[PBE+D3(BJ)] CdZnS2 in #115, (001) plane strained biaxially by -2.4%: atomic volume = 22.2 Å^3/atom
[PET-MAD-S 1.6 (machine-learned potential)] YScGaN3 in #156: atomic volume = 11.7 Å^3/atom
[LDA] cubic Laves phase YRh2: atomic volume = 16.8 Å^3/atom; vs measured: volume = 17.56 Å³/atom (diffraction)
[WC] Cs2AgAsBr6 in #225: atomic volume = 32.0 Å^3/atom
[GGA-PBE] Ni4Ga5 in #12: atomic volume = 13.3 Å^3/atom
[r2SCAN+rVV10] TiSn2O4 in #135: atomic volume = 15.2 Å^3/atom
[GFN1-xTB (tight binding)] GaAlP2 in P3m1: atomic volume = 21.9 Å^3/atom
[PET-OMAD-S (machine-learned potential)] NaLiNb2O6 in R3: atomic volume = 11.9 Å^3/atom
[HSE06+D3] Cu2Hg2Se2IBr in #4: atomic volume = 25.4 Å^3/atom
[r2SCAN+rVV10] KNiTe3 in #194: atomic volume = 30.2 Å^3/atom
[r2SCAN+rVV10] PdSeS in #7: atomic volume = 20.6 Å^3/atom
[PET-OMat-S (machine-learned potential)] TaWN2 in P3m1: atomic volume = 12.6 Å^3/atom
[PET-OMAD-S (machine-learned potential)] zinc-blende AlP in F-43m, +2% uniaxial strain along [001]: atomic volume = 20.6 Å^3/atom
[GGA-PBE] Sc3SnB in #221: atomic volume = 20.2 Å^3/atom; vs measured: volume = 19.10 Å³/atom (diffraction)
[GGA-PBE] EuFe2As2 (europium iron arsenide) in #139: atomic volume = 17.0 Å^3/atom; vs measured: volume = 18.50 Å³/atom (diffraction)
[r²SCAN] Hf5CuSb2 in #140: atomic volume = 20.4 Å^3/atom